{"compound": "orthorhombic V₂O₅", "space_group": "#59", "system": "+3% shear, axes [001] and [010]", "method": "GGA-PBEsol", "calculated lowest direct bandgap [eV]": 2.028, "expt.": "unstrained V2O5 (Pmmn): smallest direct gap 2.3 eV (powder, diffuse reflectance)"}
{"compound": "LiVO₂(TeO₃)", "space_group": "#19", "method": "r²SCAN", "electric field gradient (EFG) V_zz at lithium nuclei [×10²¹ V/m²]": -0.098, "Li-site field-gradient asymmetry parameter": 0.94, "magnitude of e²qQ/h at the Li site [MHz]": 0.095, "frequency of the uppermost Li NQR line [MHz]": 0.054, "electric field gradient (EFG) V_zz at vanadium nuclei [×10²¹ V/m²]": -5.83, "V-site field-gradient asymmetry parameter": 0.23}
{"compound": "amorphous aluminum titanium hafnium oxide (Al₀.₄₅Ti₀.₃Hf₀.₂₅O₁.₇₇₅)", "method": "r²SCAN", "remark": "a learned potential made the glass", "static k value": 15.333}
{"compound": "ZnGa₂Se₄ (100)/La₄Ti₃O₁₂ (10-14) heterojunction", "method": "r²SCAN+rVV10 with HSE06 band edges", "valence band offset of ZnGa₂Se₄ with respect to La₄Ti₃O₁₂ [eV]": 1.72, "conduction band offset of ZnGa₂Se₄ with respect to La₄Ti₃O₁₂ [eV]": -0.35}